Simulation summary

In the lab, bulk Ag2GeS3 (Cmc21) shows a smallest direct gap of 2.13 eV (powder, UV-vis diffuse reflectance). At the HSEsol level, the (010) surface of Ag2GeS3 [Cc] (12.1 Å film) shows a theoretical direct gap E_g,dir of 1.989 eV.

According to DFT (LDA), PoSe2 [C2/m] has an ω_max(Γ) of the simulation cell of 194.5 cm⁻¹.

According to DFT (r2SCAN), Li5NbO5 [C2/c] (at 300 K) has a median mean free path of heat carriers of 16 nm, a median velocity of the phonons responsible for heat conduction of 3.8 km/s and a τ_median of heat-conducting phonons of 4.0 ps.

According to hybrid DFT (HSE06), InCmS₃ [Pmc2₁, no. 26] has a theoretical bandgap energy of 2.34 eV.

According to WC, BeZnS₂ [P-4m2, no. 115] has a direction-averaged hole mass m_h (harmonic mean) of 0.434 m_e.

At the r2SCAN+D4 level, LiAg2Ga3O6 [C2/m] shows a formation energy of -1.63 eV/atom.

At the r2SCAN+rVV10 level, PaHTeBr [R3m] shows a main component V_zz of the EFG tensor at Br of 1.42 ×10²¹ V/m², a Br quadrupolar asymmetry parameter η_Q of 0.00, a modulus of the bromine nuclear quadrupole coupling e²Qq/h of 10.6 MHz and a maximum bromine nuclear quadrupole resonance (NQR) frequency of 5.29 MHz.

At the DFT-PBEsol level, Pt3AgCu4In4 [P3m1] shows a density of states within about 0.4 eV of the Fermi energy of 0.326 states/eV per atom.

At the r2SCAN+rVV10 level, samarium(III) bromide [Cmcm, no. 63] (300 K) shows a κ_L along a in a single 100 nm grain of 2.5 W/(m·K), a lattice thermal conductivity along the b axis within a single 100 nm grain of 0.41 W/(m·K) and a κ_L along c in a single 100 nm grain of 1.9 W/(m·K).

According to DFT (r2SCAN), La2Ni4CuAs3 [P-4m2] has a σ_abs/V for a small spherical nanoparticle in water at λ = 400–700 nm of 18 μm²/μm³ and a σ_abs/V for a small spherical nanoparticle in water at λ = 700–1350 nm of 6.8 μm²/μm³.

According to rVV10, Pb₃Zn₂Se₅ [R3m, no. 160] ((0001)-plane biaxial strain: +2%, cell clamped out of plane) has a softest optical mode frequency at q = 0 (negative if unstable) of 18.62 cm⁻¹.

At the rev-vdW-DF2 level, TaSeS [R3m, no. 160] (R3m configuration, 40% heteroatomic pairs) shows a cell volume per atom of 20.6 Å³/atom.

According to r2SCAN+rVV10, K₂HfSeS₂ [Cmcm, no. 63] has a mean Bader atomic volume of potassium of 22.5 Å³, a mean Bader atomic volume of hafnium of 13.9 Å³, a mean Bader atomic volume of selenium of 47.2 Å³ and a mean Bader atomic volume of sulfur of 33.2 Å³.

At the r2SCAN+rVV10 level, C6H16Cl2CuN8O2S2 [P21/c] shows a net magnetization of 0.031 T.

According to DFT (r2SCAN), Sc6BiP4 [Cmcm] has a mean interband ε″ (800–2500 nm) of 13.

Experiment gives La3TaO7 (Cmcm) a band gap of 4.6 eV (orthorhombic weberite). According to hybrid DFT (HSE06), weberite-type La₃TaO₇ has a theoretical bandgap energy of 4.95 eV.